Simulation summary

Q: What does DD-r2SCANH with spin-orbit coupling give for Ag2InAlTe4 (I-4)?
A: The excess of the least direct gap over the band gap by DD-r2SCANH is 0.00 eV.

Task: estimate the r2SCAN+rVV10 result for orthorhombic praseodymium gallate.
Answer: density 7.42 g/cm³ and energy above competing phases -33 meV/atom
Measurements on it find a density of 7.399 g/cm³ (perovskite, from unit-cell volume).

Q: What does HSE06 give for Sr₂MnBr₆ (P2₁/c)?
A: The sizes of the largest moments within atomic spheres (Mn) is 4.53 μB.

Q: What does r2SCAN give for Rb₂SiO₃ (rubidium metasilicate) (P2₁/c)?
A: The mean Bader charge (Rb) is 0.86 e, the mean Bader charge (Si) is 3.29 e and the mean Bader charge (O) is -1.67 e.

Q: What does HSE06 + SOC give for HgZnS2 (Pmn21)?
A: The undoped Seebeck coefficient (a, 900 K) is -257 μV/K, the undoped Seebeck coefficient (b, 900 K) is -823 μV/K and the undoped Seebeck coefficient (c, 900 K) is -604 μV/K.

Q: What does r2SCAN give for ZrCo₄Al (F4̄3m)?
A: The colour CIELAB (L*) is 79, the colour CIELAB (a*) is 1, the colour CIELAB (b*) is 3 and the colour CIELAB (C*) is 3.

Q: What does r2SCAN give for Y₂Al (Pnma)?
A: The formation energy is -0.34 eV per atom.

Q: What does MACE-MPA-0 (machine-learned potential) give for MnCoGe (P63/mmc)?
A: The formation energy is -0.22 eV per atom.

Q: What does perturbation theory (r2SCAN) give for LiMgSb (P4/nmm) (temperature: 900, bands: hse06, carriers: holes, doping: 19)?
A: The electronic permittivity, as AMSET was given it is 8.7.

Task: estimate the r2SCAN result for Mg on C's site next to interstitial H in C (Fd-3m) (remark: at or just beyond a band edge in HSE06).
Answer: transition level above valence band (+2/+1) -0.49 eV

Task: estimate the r2SCAN+U result for La4CoO8 (C2/c).
Answer: magnetisation 0.064 T

Task: estimate the r2SCAN+rVV10 result for SrAg₂Se₂ (P3̄m1).
Answer: formation energy -1.02 eV per atom

Q: What does r2SCAN+rVV10 give for amorphous ITZO (Zn:In:Sn = 64:18:18) (remark: a learned potential made the glass; this method failed its lab check; its conductivities tend to be low)?
A: The Allen-Feldman thermal conductivity (100 K) is 0.464 W/(m K), the Allen-Feldman thermal conductivity (150 K) is 0.599 W/(m K), the Allen-Feldman thermal conductivity (200 K) is 0.690 W/(m K), the Allen-Feldman thermal conductivity (250 K) is 0.752 W/(m K), the Allen-Feldman thermal conductivity (400 K) is 0.844 W/(m K) and the Allen-Feldman thermal conductivity (500 K) is 0.871 W/(m K).

Task: estimate the r2SCAN result for BN (F-43m).
Answer: elastic constant (C11) 824 GPa, elastic constant (C12) 176 GPa and elastic constant (C44) 467 GPa
Experiment gives it a C11 of 820 GPa (cubic (c-BN)), a C12 of 190 GPa and a C44 of 480 GPa.

Q: What does HSE06 + SOC give for holes in Sb₂SeS₂ (C2/m)?
A: The Seebeck coefficient at 600 K (doping 1e+18 per cm³) is 593 μV/K, the Seebeck coefficient at 600 K (doping 1e+19 per cm³) is 396 μV/K, the Seebeck coefficient at 600 K (doping 1e+20 per cm³) is 210 μV/K and the Seebeck coefficient at 600 K (doping 1e+21 per cm³) is 92 μV/K.

Task: estimate the r2SCAN result for Ti₅Mn₄Co (P4/mmm).
Answer: formation energy -0.18 eV per atom

Task: estimate the HSE06 + SOC result for electrons in ThO2 (Fm-3m).
Answer: highest power factor over relaxation time (300 K) 95 ×10¹⁰ W/(m K² s), highest power factor over relaxation time (600 K) 140 ×10¹⁰ W/(m K² s) and highest power factor over relaxation time (900 K) 160 ×10¹⁰ W/(m K² s)

Task: estimate the r2SCAN result for Sm₃Co₃Ga (Cmcm).
Answer: elastic constant (C11) 130 GPa, elastic constant (C12) 56.5 GPa, elastic constant (C13) 55.8 GPa, elastic constant (C22) 88.5 GPa, elastic constant (C23) 61.3 GPa and elastic constant (C33) 103 GPa

Q: What does r2SCAN give for La₃Ni₂In₄ (C2/m)?
A: The mean interband ε2 from 800 to 2500 nm is 34.

Q: What does r2SCAN+rVV10 give for Rb₃LuCl₆ (R3̄)?
A: The energy above hull is 35 meV/atom, the cohesive energy is 3.96 eV/atom and the density is 3.21 g/cm³.

Q: What does r2SCAN give for YSc₃Al₈ (R3m)?
A: The electrons per atom (filled shells, Y 4d) is 2.3, the band centre from the Fermi level (filled shells, Y 4d) is -1.92 eV, the electrons per atom (filled shells, Sc 3d) is 1.9, the band centre from the Fermi level (filled shells, Sc 3d) is -1.39 eV, the electrons per atom (filled shells, Al 3p) is 2.4 and the band centre from the Fermi level (filled shells, Al 3p) is -3.32 eV.

Task: estimate the optB88-vdW result for B₃Sb₂P (Cmc2₁).
Answer: energy of mixing from BP and BSb in the P63mc structure 46.64 meV/atom

Q: What does r2SCAN give for Ti5O2 (C2/m)?
A: The Young's modulus is 252 GPa.

Task: estimate the r2SCAN result for La₂MgPd₄As₃ (P4̄m2).
Answer: resistivity times mean free path along worst axis 33.5 ×10⁻¹⁶ Ω m²